DFT results

[PBE] TaNb2CN2 (P-6m2): D(E) averaged from about 0.2 eV below to about 0.2 eV above E_F = 0.412 states/eV per atom
[optB88-vdW] NiAs-type IrSn, -1.6% biaxial strain in the (0001) plane: D(E) averaged from about 0.2 eV below to about 0.2 eV above E_F = 0.408 states/eV per atom, Fermi velocity averaged over the Fermi surface = 7.701 10⁵ m/s, ΔE vs. the undeformed cell = 6.455 meV per atom, ⟨σ_∥⟩ (tension positive) = -3.334 GPa
[PBEsol] δ-TiH2: D(E) averaged from about 0.2 eV below to about 0.2 eV above E_F = 0.564 states/eV per atom, Fermi velocity averaged over the Fermi surface = 1.929 10⁵ m/s, ħω_p (directional average) = 2.954 eV, ρ × λ (directional average) = 10.63 10⁻¹⁶ Ω m²
[PBE] beta-Sn (I41/amd), +2.4% biaxial strain in the (001) plane: D(E) averaged from about 0.2 eV below to about 0.2 eV above E_F = 0.485 states/eV per atom, Fermi velocity averaged over the Fermi surface = 12.90 10⁵ m/s
[r²SCAN] NaCl-type ScAs: D(E) averaged from about 0.2 eV below to about 0.2 eV above E_F = 0.108 states/eV per atom, G_VRH = 61.29 GPa, Young's modulus (Voigt–Reuss–Hill average) = 150.5 GPa, C11 = 205.0 GPa, C12 = 35.50 GPa, C44 = 49.23 GPa
[PBE] B32 LiZn, +3.6% shear strain between [001] and [110]: D(E) averaged from about 0.2 eV below to about 0.2 eV above E_F = 0.317 states/eV per atom, Fermi velocity averaged over the Fermi surface = 9.901 10⁵ m/s, ΔE vs. the undeformed cell = 2.640 meV per atom, shear stress = 1.665 GPa
[r²SCAN] AgCuAl (P3m1): D(E) averaged from about 0.2 eV below to about 0.2 eV above E_F = 0.293 states/eV per atom, Fermi velocity averaged over the Fermi surface = 9.396 10⁵ m/s
[PBEsol] ordered Ta0.5Nb1.5Mo (P-3m1), +1.5% shear strain between [0001] and [1-100]: D(E) averaged from about 0.2 eV below to about 0.2 eV above E_F = 0.842 states/eV per atom, ΔE vs. the undeformed cell = 0.738 meV per atom, shear stress = 0.988 GPa
[PBE] CaF2-type NiSi2, -2.25% uniaxial strain along [001]: D(E) averaged from about 0.2 eV below to about 0.2 eV above E_F = 0.298 states/eV per atom, Fermi velocity averaged over the Fermi surface = 6.786 10⁵ m/s, ħω_p (directional average) = 5.629 eV, Drude plasma frequency for light polarized in the basal plane = 5.698 eV, c-axis unscreened plasma energy = 5.487 eV, ρ × λ (directional average) = 12.67 10⁻¹⁶ Ω m² [expt.: unstrained NiSi2 (Fm-3m): plasma energy 4.6 eV (Drude fit to optical constants); unstrained NiSi2 (Fm-3m): plasma energy 4.6 eV]
[PBEsol] NaGe2 (P-3m1): D(E) averaged from about 0.2 eV below to about 0.2 eV above E_F = 0.453 states/eV per atom, Fermi velocity averaged over the Fermi surface = 5.094 10⁵ m/s, G_VRH = 17.10 GPa, Young's modulus (Voigt–Reuss–Hill average) = 43.87 GPa, C11 = 95.58 GPa, C12 = 28.03 GPa
[AM05] delta′-NbN (P63/mmc), +2.4% biaxial strain in the (0001) plane: D(E) averaged from about 0.2 eV below to about 0.2 eV above E_F = 0.244 states/eV per atom, Fermi velocity averaged over the Fermi surface = 4.886 10⁵ m/s, ħω_p (directional average) = 3.844 eV, Drude plasma frequency for light polarized in the basal plane = 3.589 eV, c-axis unscreened plasma energy = 4.307 eV, ρ × λ (directional average) = 17.25 10⁻¹⁶ Ω m² [expt.: NbN (Fm-3m): plasma energy 7.17 eV (film, 295 K, Drude-Lorentz fit to published optical spectra), plasma energy 8.89 eV (film, Drude-Lorentz fit to a published dielectric function), plasma energy 10.6 eV (film, ellipsometry)]
[PBEsol] VB (Cmcm), on the lattice of TaB: D(E) averaged from about 0.2 eV below to about 0.2 eV above E_F = 0.428 states/eV per atom, Fermi velocity averaged over the Fermi surface = 3.033 10⁵ m/s, ħω_p (directional average) = 3.392 eV, ρ × λ (directional average) = 14.60 10⁻¹⁶ Ω m²
[PBEsol] Ag2CuRu (P3m1): D(E) averaged from about 0.2 eV below to about 0.2 eV above E_F = 0.811 states/eV per atom, Fermi velocity averaged over the Fermi surface = 4.014 10⁵ m/s, G_VRH = 55.31 GPa, Young's modulus (Voigt–Reuss–Hill average) = 149.7 GPa, C11 = 278.4 GPa, C12 = 160.5 GPa
[PBE+D3(BJ)] Ag, at 5 GPa: D(E) averaged from about 0.2 eV below to about 0.2 eV above E_F = 0.256 states/eV per atom, Fermi velocity averaged over the Fermi surface = 14.41 10⁵ m/s, ħω_p (directional average) = 9.361 eV, ρ × λ (directional average) = 8.192 10⁻¹⁶ Ω m² [expt.: Ag (Fm-3m) at ambient pressure: plasma energy 9.01 eV]
[WC] TaNb (Cmmm), (010) surface, 13.9 Å film: D(E) averaged from about 0.2 eV below to about 0.2 eV above E_F = 1.354 states/eV per atom
[PBEsol] Nb2ZrTiN4 (P4mm), on the lattice of Hf2ZrTiN4: D(E) averaged from about 0.2 eV below to about 0.2 eV above E_F = 0.446 states/eV per atom